First-principles data

We ran HSE06 on C2 Cu3 Ga1 La2 Os4 (No. 107) and found that its heat of formation is -0.11 eV/atom.
We ran PBEsol on I6 Rb2 Zr1 (No. 225) and found that its heat of formation is -1.41 eV/atom.
When Cs1 P2 Rh1 Ru1 (No. 119) is calculated with r2SCAN, the heat of formation is -0.86 eV/atom.
We ran r2SCAN on Au1 Ba1 La1 O3 (No. 63) and found that its heat of formation is -2.51 eV/atom.
We ran r2SCAN on Ba4Zn3F14 (P-62m) and found that its heat of formation is -3.50 eV/atom.
When O2 Pd1 Rb2 (No. 71) is calculated with r2SCAN, the heat of formation is -1.12 eV/atom.
We ran r2SCAN on BaIrAl6 (P4/mmm) and found that its heat of formation is -0.46 eV/atom.
When Zr3MoC4 (R-3m) is calculated with PBEsol, the heat of formation is -0.70 eV/atom.
We ran r2SCAN on Ba1 Gd1 K1 O6 W1 (No. 216) and found that its heat of formation is -2.95 eV/atom.
We ran HSE06 on C2 Mo1 Ta1 (No. 156) and found that its heat of formation is -0.03 eV/atom.
We ran r2SCAN+rVV10 on Ag2 Pu1 Te4 Tl2 (No. 12) and found that its heat of formation is -0.57 eV/atom.
When Chevrel-phase Mo3S4 is calculated with r2SCAN, the heat of formation is -0.79 eV/atom.
When Ir3 Mg2 Si1 (No. 166) is calculated with r2SCAN, the heat of formation is -0.53 eV/atom.
When S4 Tb1 Tl2 Y1 (No. 10) is calculated with r2SCAN+rVV10, the heat of formation is -1.74 eV/atom.
We ran r2SCAN on O4 W1 Zr1 (No. 12) and found that its heat of formation is -2.76 eV/atom.
When Pt3 Rh2 Y1 (No. 65) is calculated with r2SCAN, the heat of formation is -0.63 eV/atom.
When Li1 Se2 Y1 (No. 123) is calculated with vdW-DF-cx, the heat of formation is -1.76 eV/atom.
When Po5Te4I (I4/mmm) is calculated with r2SCAN+rVV10, the heat of formation is 0.06 eV/atom.
When As1 B2 In3 Sb4 (No. 160) is calculated with optB88-vdW, the heat of formation is 0.30 eV/atom.
When RbPbGaSe3 (Cmcm) is calculated with r2SCAN+rVV10, the heat of formation is -0.91 eV/atom.
We ran HSE06 on samarium phosphate (No. 14) and found that its heat of formation is -3.15 eV/atom. Experiment gives it a formation enthalpy of -1966 kJ/mol (monazite, powder, 298.15 K, high temperature drop solution calorimetry).
When AuTlSb (Pna21) is calculated with r2SCAN+rVV10, the heat of formation is -0.10 eV/atom.
We ran r2SCAN+rVV10 on I2 Sn1 Y2 (No. 166) and found that its heat of formation is -1.32 eV/atom.
We ran r2SCAN on Ge3 Ta5 (No. 140) and found that its heat of formation is -0.42 eV/atom.
We ran HSE06 on Bi1 Nb2 O8 Y1 (No. 82) and found that its heat of formation is -2.77 eV/atom.
When Mg1 Mn8 O30 Si10 (No. 1) is calculated with r2SCAN+U, the heat of formation is -2.72 eV/atom.
When Pt16Sn15S17 (R3) is calculated with r2SCAN, the heat of formation is -0.62 eV/atom.
When Hf1 Li3 Na1 S4 (No. 215) is calculated with r2SCAN, the heat of formation is -1.54 eV/atom.
When Au1 In1 Te2 (No. 49) is calculated with r2SCAN+rVV10, the heat of formation is -0.26 eV/atom.
We ran r2SCAN on Ca1 H9 K1 Re1 (No. 62) and found that its heat of formation is -0.31 eV/atom.
We ran r2SCAN on WCrMnGa (F-43m) and found that its heat of formation is 0.09 eV/atom.
We ran HSE06 on W2Nb2Ge3Si5 (P4mm) and found that its heat of formation is -0.30 eV/atom.